Computed values

Task: estimate the r²SCAN+rVV10 result for tellurium (Te) (P6_3mc).
Answer: m* of holes parallel to the (001) plane 0.46 mₑ and hole mass parallel to the c-axis 0.20 mₑ
Experimentally, Te (P3121) has a hole mass of 0.109 m_e (single crystal, in the basal plane, low temperature, small systematic error from permittivity used, cyclotron resonance) and a hole mass of 0.22 m_e (along c).

Task: estimate the r²SCAN+rVV10 result for C16H12N2 (P21/c).
Answer: hole effective mass along the a axis 2.9 mₑ

Task: estimate the r2SCAN result for Ti2Co2BiSb (Pm).
Answer: m_h* (∥ b) 0.91 mₑ, valence-band hole effective mass at an angle of 11° to the reciprocal axis a* 1.2 mₑ and hole effective mass at 11 degrees from the crystallographic c direction 1.6 mₑ

Task: estimate the r²SCAN+rVV10 result for TlThCl5 (Immm).
Answer: hole mass parallel to the c-axis 0.47 mₑ and hole effective mass along the a axis 1.0 mₑ

Task: estimate the r2SCAN result for Lu3TaO7 (Cmcm).
Answer: m_h* (∥ b) 1.9 mₑ, hole effective mass along the a axis 2.1 mₑ and hole mass parallel to the c-axis 3.6 mₑ

Task: estimate the r2SCAN result for CaCu3Ga2Ru2O12 (C2/m).
Answer: hole effective mass along the a axis 0.20 mₑ, m_h* (∥ b) 1.5 mₑ and out-of-plane hole effective mass (⊥ ab) 5.4 mₑ

Task: estimate the r²SCAN+rVV10 result for BaLaAgS3 (C2/m).
Answer: m_h* (∥ b) 0.47 mₑ, hole mass parallel to the c-axis 0.76 mₑ and hole effective mass perpendicular to the bc plane 45 mₑ

Q: What does r²SCAN+rVV10 give for Rb2NiP2 (Cmcm)?
A: The hole mass parallel to the c-axis is 0.52 mₑ and the hole effective mass along the a axis is 43 mₑ.

Q: What does r²SCAN+rVV10 give for K2PbSeS (P2_1/m)?
A: The m_h* (∥ b) is 0.42 mₑ, the hole effective mass at 6 degrees from the crystallographic c direction is 2.8 mₑ and the valence-band hole effective mass at an angle of 6° to the reciprocal axis a* is 4.5 mₑ.

Q: What does r²SCAN+U give for LaMo3(BO3)4 (R32)?
A: The m* of holes parallel to the (001) plane is 9.4 mₑ and the hole mass parallel to the c-axis is 18 mₑ.

Q: What does r²SCAN+rVV10 give for RbAuI2 (R-3m)?
A: The m* of holes parallel to the (001) plane is 4.4 mₑ and the hole mass parallel to the c-axis is 0.88 mₑ.

Task: estimate the r2SCAN result for IrSi3P2 (P1).
Answer: valence-band hole effective mass at an angle of 25° to the reciprocal axis a* 0.44 mₑ, effective hole mass 8° away from the [10−1] direction 0.65 mₑ and hole effective mass at 2° from the b axis 0.78 mₑ